DFT results

[r²SCAN+rVV10] LaF (space group I41/amd, No. 141): volume = 23.5 Å³ per atom
[r²SCAN] Sc5CO5 (space group C2/m): volume = 11.9 Å³ per atom
[r²SCAN] InPtBa4 (space group P21/m, No. 11): volume = 41.2 Å³ per atom
[GGA-PBEsol] Pt5Ir4 (space group I4/mmm, No. 139): volume = 14.6 Å³ per atom
[r²SCAN+rVV10] Bi2OS2 (space group P4/nmm, No. 129): volume = 21.7 Å³ per atom
[r²SCAN] Nb3B4 (space group Immm, No. 71), biaxially strained by +0.8% in the (010) plane: volume = 10.6 Å³ per atom [measured: unstrained Nb3B4 (Immm): volume 10.97 Å³/atom (diffraction)]
[PET-MAD-S 1.6+D3(BJ) (machine-learned potential)] CaGeF6 (space group Fm-3m, No. 225): volume = 16.4 Å³ per atom
[rVV10] C7H4BrNO (space group P21, No. 4), at 4 GPa: volume = 9.7 Å³ per atom [measured: C7H4BrNO (P21) at ambient pressure: volume 11.71 Å³/atom (100 K, diffraction)]
[r²SCAN+rVV10] Bi2Ca3Li3Sb (space group P-62m, No. 189): volume = 25.8 Å³ per atom
[r²SCAN+rVV10] C34H8Cu4F20 (space group P-1): volume = 11.5 Å³ per atom
[r²SCAN+rVV10] Rh3Te4 (space group R-3m): volume = 22.8 Å³ per atom
[DFT-LDA] ordered Cs0.5Rb0.5Cl (space group P4/mmm, No. 123): volume = 29.4 Å³ per atom
[GGA-PBEsol] trigonal BaSi2 (space group P-3m1, No. 164), biaxially strained by -1.5% in the (11-20) plane: volume = 23.9 Å³ per atom [measured: unstrained BaSi2 (P-3m1): volume 25.20 Å³/atom (diffraction)]
[HSE] ordered Cs0.5Na1.5S5 (space group P21/c, No. 14): volume = 27.8 Å³ per atom
[PET-OMat-S (machine-learned potential)] GdAsO4 (space group I41/amd, No. 141): volume = 14.1 Å³ per atom
[HSE] ordered Hf0.2Ti0.8N (space group I4/mmm, No. 139), uniaxial [110] strain of +2.25%: volume = 10.0 Å³ per atom
[r²SCAN] IrPdBa2O6 (space group C2/m, No. 12): volume = 15.0 Å³ per atom
[r²SCAN+rVV10] In3Mg (space group Pm-3m, No. 221): volume = 23.9 Å³ per atom
[r²SCAN] W3S8O (space group Cmmm), at 2 GPa: volume = 25.7 Å³ per atom
[DFT-LDA] Pd5AuAs (space group P4/mmm, No. 123): volume = 15.3 Å³ per atom
[r²SCAN+rVV10] Mg4Li4Rb3H5F10 (space group Cmmm, No. 65): volume = 11.4 Å³ per atom
[MS-PBEl] RhIrMoV (space group Pmmm, No. 47): volume = 14.0 Å³ per atom
[MACE-MPA-0 (machine-learned potential)] Hf2CO (space group P4/mmm): volume = 12.0 Å³ per atom
[r²SCAN] CaBAsO5 (space group P3121, No. 152): volume = 11.6 Å³ per atom
[r²SCAN] Mg2Ir3PtSi4 (space group P-4m2): volume = 15.8 Å³ per atom
[PET-MAD-S 1.6+D3(BJ) (machine-learned potential)] CO2 (space group P42/mnm, No. 136): volume = 14.2 Å³ per atom [measured: CO2 (Pa-3): volume 14.82 Å³/atom (150 K, diffraction)]
[r²SCAN] OsU3Rb2O12 (space group C2/m, No. 12): volume = 18.1 Å³ per atom
[optB88-vdW] MgZr2Rh (space group P4mm), at 6 GPa: volume = 18.6 Å³ per atom
[r²SCAN+rVV10] K2YGaCl6 (space group R3): volume = 30.4 Å³ per atom
[r²SCAN] Al4GaSb2N3 (space group C2, No. 5): volume = 16.3 Å³ per atom
[r²SCAN] BaPdO3 (space group P63/mmc): volume = 14.8 Å³ per atom
[SOGGA] CdBH5 (space group C2/c), -1.5% biaxial strain in the (001) plane: volume = 9.3 Å³ per atom